{"formula": "AgHgCdSiS4", "sg": "I-4", "xc": "MACE-MPA-0 (machine-learned potential)", "remark": "doubtful: it relaxed to a cell whose proportions differ from the given one's by over 8%", "V/N [A^3/atom]": 24.4}
{"formula": "AlNiSb", "sg": "No. 129", "xc": "r2SCAN+rVV10", "V/N [A^3/atom]": 17.0}
{"formula": "Cu9GeIn2", "sg": "No. 123", "case": "+1% biaxial strain in the (110) plane", "xc": "r2SCAN meta-GGA", "V/N [A^3/atom]": 13.5}
{"formula": "cadmium oxide", "sg": "No. 160", "xc": "PBEsol+D3(BJ)", "V/N [A^3/atom]": 15.7, "measured": "CdO (Fm-3m): volume 12.94 Å³/atom (diffraction)"}
{"formula": "RuSn2", "sg": "No. 140", "case": "+2% biaxial strain in the (110) plane", "xc": "HSE06 hybrid DFT", "V/N [A^3/atom]": 19.8, "measured": "unstrained RuSn2 (I4/mcm): volume 19.37 Å³/atom (diffraction)"}
{"formula": "OZr2", "sg": "No. 136", "xc": "r2SCAN meta-GGA", "V/N [A^3/atom]": 16.0}
{"formula": "ordered Rb1.5KLi0.5Bi", "sg": "No. 166", "xc": "rev-vdW-DF2", "V/N [A^3/atom]": 42.7}
{"formula": "orpiment (arsenic trisulfide)", "xc": "PBE0", "V/N [A^3/atom]": 28.9, "measured": "volume 23.38 Å³/atom (diffraction)"}
{"formula": "CuLiMgSe2", "sg": "No. 156", "xc": "r2SCAN meta-GGA", "V/N [A^3/atom]": 18.0}
{"formula": "MgTl2SiTe4", "sg": "I-42m", "xc": "PET-OMat-S (machine-learned potential)", "V/N [A^3/atom]": 33.0}
{"formula": "AuKRbSb", "sg": "No. 11", "xc": "DFT (PBEsol)", "V/N [A^3/atom]": 34.5}
{"formula": "La3Ga4Sn2", "sg": "C2/m", "xc": "PET-OMat-S (machine-learned potential)", "V/N [A^3/atom]": 26.2}
{"formula": "CsTe4Se2", "sg": "P1", "xc": "r2SCAN+rVV10", "V/N [A^3/atom]": 37.5}
{"formula": "B4CCl6O", "sg": "No. 160", "case": "at 0.5 GPa", "xc": "r2SCAN+D4", "V/N [A^3/atom]": 20.5, "measured": "B4CCl6O (R3m) at ambient pressure: volume 22.69 Å³/atom (292 K, diffraction)"}
{"formula": "N2TaV", "sg": "No. 174", "xc": "PET-OMat-S (machine-learned potential)", "V/N [A^3/atom]": 10.6}
{"formula": "CO7Pr2Si", "sg": "No. 2", "xc": "r2SCAN meta-GGA", "V/N [A^3/atom]": 12.5}